Simulation summary

BaSrSe2O6 (R-3, no. 148) was studied in r²SCAN, where its energy of formation equals -1.97 eV/atom.

Within r²SCAN, double perovskite Sr2NdRuO6 is found to have an energy of formation of -2.64 eV/atom.

Sr2SnS4 (Pnma, no. 62) was studied in r²SCAN+rVV10, where its energy of formation equals -1.65 eV/atom.

LaFeO3 (R-3c, no. 167) was studied in GAM (remark: doubtful), where its energy of formation equals -2.06 eV/atom. In the lab, LaFeO3 (Pnma) shows a formation enthalpy of -1351 kJ/mol (compiled experimental thermochemistry).

WTe2 (Pmn2_1, no. 31) was studied in DFT-LDA (remark: doubtful: it includes the strain energy of another functional's geometry), where its energy of formation equals -0.06 eV/atom. When it is measured, the formation enthalpy is -38 kJ/mol (single crystal, 298.15 K, fluorine combustion calorimetry).

Within r²SCAN, KSrReH9 (Pnma, no. 62) is found to have an energy of formation of -0.32 eV/atom.

FeCo3Al2 (P4/mmm, no. 123) was studied in r²SCAN, where its energy of formation equals -0.42 eV/atom.

AgLa2Y (P4mm, no. 99) was studied in DFT-LDA, where its energy of formation equals -0.13 eV/atom.

RbTiTaO5 (Pnma, no. 62) was studied in HSE06+D3, where its energy of formation equals -2.92 eV/atom.

Within vdW-DF-cx, RuCoCuGa (P4mm, no. 99) (remark: doubtful: it includes the strain energy of another functional's geometry) is found to have an energy of formation of 0.08 eV/atom.

Within r²SCAN+D3(BJ)-ATM, Ba2SrWO6 (C2/m, no. 12) is found to have an energy of formation of -3.04 eV/atom.

Within r²SCAN+D3, ScPd (Pm-3m, no. 221) is found to have an energy of formation of -0.92 eV/atom. Experimentally, it has a formation enthalpy of -178 kJ/mol (by direct synthesis calorimetry).

HP-LaPdSn was studied in vdW-DF-cx, where its energy of formation equals -0.94 eV/atom.

Within r²SCAN+rVV10, Ti3Te2S4 (R-3m, no. 166) is found to have an energy of formation of -1.25 eV/atom.

Co3Rh5 (P63/mmc) was studied in r²SCAN, where its energy of formation equals 0.05 eV/atom.

Within r²SCAN+SOC, TiNbAl (P63/mmc) is found to have an energy of formation of -0.38 eV/atom.

Ce4ThN5H4 (I-4, no. 82) was studied in r²SCAN, where its energy of formation equals -1.30 eV/atom.

Within r²SCAN, GeTaN3 (I-4m2, no. 119) is found to have an energy of formation of -0.56 eV/atom.

Ta5Co4P4 (I4/m, no. 87) was studied in r²SCAN, where its energy of formation equals -0.75 eV/atom.

Within r²SCAN, Y2Ni3Ga (P6_3/mmc, no. 194) is found to have an energy of formation of -0.48 eV/atom.

Within MACE-MPA-0 (machine-learned potential), MgTiCuPt (F-43m, no. 216) is found to have an energy of formation of -0.53 eV/atom.

Within r²SCAN+rVV10, Tl5OCl2F (Cmc2_1, no. 36) is found to have an energy of formation of -1.12 eV/atom.

Ca2MgN (R-3m, no. 166) was studied in r²SCAN, where its energy of formation equals -0.64 eV/atom.

Within SCAN+rVV10, AcHgO6I (P312) is found to have an energy of formation of -1.49 eV/atom.

Within GGA-PBEsol, Sc3CuAl3Ge2 (P-62m, no. 189) is found to have an energy of formation of -0.68 eV/atom.

Within RPA@r²SCAN, GaO (I4/mmm, no. 139) is found to have an energy of formation of -1.73 eV/atom.

Ti2Ta4N3 (Cm, no. 8) was studied in PET-OMAD-S (machine-learned potential), where its energy of formation equals -1.26 eV/atom.

LaAgGa2 (R-3m, no. 166) was studied in vdW-DF2, where its energy of formation equals -0.41 eV/atom.

Within r²SCAN, Rh3In4 (R-3m, no. 166) is found to have an energy of formation of -0.49 eV/atom.

Y6Rh5In (Immm) was studied in r²SCAN, where its energy of formation equals -0.78 eV/atom.

Within r²SCAN, SrMnAl9 (P63/mmc) is found to have an energy of formation of -0.15 eV/atom.

Within r²SCAN, Ba2Zn2Al (C2/m, no. 12) is found to have an energy of formation of -0.20 eV/atom.